{"compound": "V12Ni", "space_group": "R-3m, rhombohedral", "method": "r2SCAN+SOC", "Ni orbital moment for magnetization along the c axis [Bohr magnetons]": 0.024, "Ni orbital magnetic moment (spin quantization axis along a) [Bohr magnetons]": 0.010}
{"compound": "K5O", "space_group": "Pmmn", "method": "r²SCAN", "hyperbolic bandwidth [eV]": 0.00, "CIELAB chroma C*_ab": 26, "color coordinate L*": 69, "a* (CIE 1976 L*a*b*)": 14, "b* (yellowness/blueness)": 22, "minimum principal-axis plasma energy ħω_p,min [eV]": 2.35}
{"compound": "BaPb2Hf2S7", "space_group": "Cmc21, orthorhombic", "method": "r²SCAN", "ρ [g/cm3]": 6.15, "E_hull (compound itself excluded from the hull) [meV/atom]": 36, "atomization energy per atom [eV atom⁻¹]": 4.96}
{"compound": "TiAg", "space_group": "Pmma", "experiment": "TiAg (P4/mmm): volume = 17.17 Å³/atom (diffraction)", "method": "SevenNet-l3i5 (machine-learned potential)", "atomic volume [Å³ per atom]": 17.1}